DFT results

Compound	Symmetry	System	Method	Remark	Workfunction [eV]	expt.
(112̄0) N₂TiW surface	P6̄m2	4.3 Å thick layer	DFT-PBEsol	-	4.1	-
(0 0 1) Cu₄Pt surface	Immm	19.7 Å thick layer	DFT (LDA)	-	4.4	-
(0001) Pb₃Pt₂ surface	P3̄m1	-	r²SCAN+rVV10	-	3.8	-
ε-HfH2	I4/mmm	(213) surface	DFT-r2SCAN	-	3.4	-
(1 1 2) D022 titanium trialuminide surface	I4/mmm	-	r²SCAN+rVV10	-	4.3	-
(1 1 0) HgZr surface	P4/mmm	-	r²SCAN+rVV10	-	4.0	-
NbSe₄W	C2/m	free-standing 2D crystal, layer number N = 1	rev-vdW-DF2	-	5.6	-
S₁₀Sn₄V	C2/m	free-standing 2D crystal, N = 2 layers	DFT (LDA)	doubtful: the cells may differ in a second way, such as a distortion that only some of them made, so their differences needn't come from the stated change	6.1	-
(0 1 0) NaPt₃Zr₂ surface	Cmcm	-	r²SCAN+rVV10	-	2.5	-
Li2Sr3Rh7	R-3m	(0001) surface, another cut	DFT-r2SCAN	-	2.4	-
(1 0 0) MoTi surface	Cmmm	11.1 Å thick layer	DFT-PBE	-	3.7	-
Ge₂NiPt	-	film with its surfaces parallel to the (010) planes, approximately 11 Å thick, indexed in the ordered unit cell, with Si on the outermost Ge sites	r²SCAN+SOC	-	5.0	-
Nb3GeC	Cmcm	(130) surface	DFT-r2SCAN	-	4.3	-
(1 0 0) CaGe₃Ni surface	I4mm	spin-paired calculation	r²SCAN+rVV10	-	4.1	-
(101̄0) InLaPt surface	P6̄2m	6.7 Å thick layer	r²SCAN+SOC	-	2.7	-
(112̄0) IrLi₂ surface	P6/mmm	-	DFT-PBE	-	3.9	-
Ti2CN	Pmmn	(010) surface, 6.4 Å film	DFT-PBEsol	-	3.5	-
(1 1 0) B2 MgY surface	Pm3̄m	-	DFT-r2SCAN	-	3.6	-
(1 1 0) ordered Sr₀.₅Ca₀.₅ surface	P4/mmm	11.5 Å thick layer	DFT-HSE06	-	2.6	-
NaHf4Rh3Au2	P4/mmm	(001) surface	DFT-r2SCAN	-	1.4	-
HfSTe	-	free-standing 2D crystal, both in-plane lattice constants changed by -1%	DFT-PBEsol	-	4.8	-
(1 1 0) VZn₃ surface	Pm3̄m	-	DFT-PBE	-	4.2	-
(1 1 1) Pt₂SnY surface	Fm3̄m	-	DFT-r2SCAN	-	4.4	-
(0 1 0) ordered Hf₀.₅Ti₀.₅Si surface	P2₁/m	3.7 Å thick layer	DFT (LDA)	-	4.4	-
(1 1 0) nickel disilicide surface	Fm3̄m	7.6 Å thick layer	DFT-PBEsol	-	4.7	NiSi2 (Fm-3m): work function = 5.03 eV
C49 TiSi2	Cmcm	(001) surface, 8.8 Å film	DFT-r2SCAN	-	4.6	TiSi2 (Fddd): work function = 3.95 eV
(1 1 1) fcc palladium surface	-	-	DFT-PBE	-	5.2	work function = 5.55 eV ((111) face)
(112̄0) NiAs-type platinum monobismuthide surface	P6₃/mmc	-	DFT-PBE	-	4.3	-
(0 1 1) B₂C₂LaTh surface	P2/m	-	DFT-r2SCAN	-	2.4	-
(0 0 1) AcPbPd₂ surface	Pmma	-	r²SCAN+rVV10	-	3.6	-